[the RPA on formation and cohesion (on PBEsol's orbitals)] monoclinic Mg2Ru5Sn3 intermetallic (space group C2/m) (remark: from white Sn): ACFDT-RPA formation energy = -0.19 eV atom⁻¹
[r2SCAN] tetragonal SrZn2 intermetallic (space group I4/mmm): formation energy = -0.23 eV atom⁻¹
[an optimally tuned hybrid with spin-orbit coupling] CsGeI3 (space group R3m): calculated E_g = 1.27 eV; vs measured: band gap = 1.6 eV
[PET-MAD-S 1.6 (machine-learned potential)] trigonal Hf2ZrC3 (hafnium zirconium carbide) (space group P-3m1): volume = 12.7 Å3/atom
[r2SCAN] ScRh4In4 (space group R-3m): volume = 17.9 Å3/atom
[PBE] monoclinic K2NaSbS3 (space group Cc): crystal density = 2.61 g/cm3, energy of cohesion = 3.04 eV atom⁻¹
[r2SCAN] tetragonal RhIrAl2 intermetallic (space group P4/mmm): B_0 = 232 GPa
[r2SCAN] LiCaH3 (space group Pnma): calculated E_g = 3.26 eV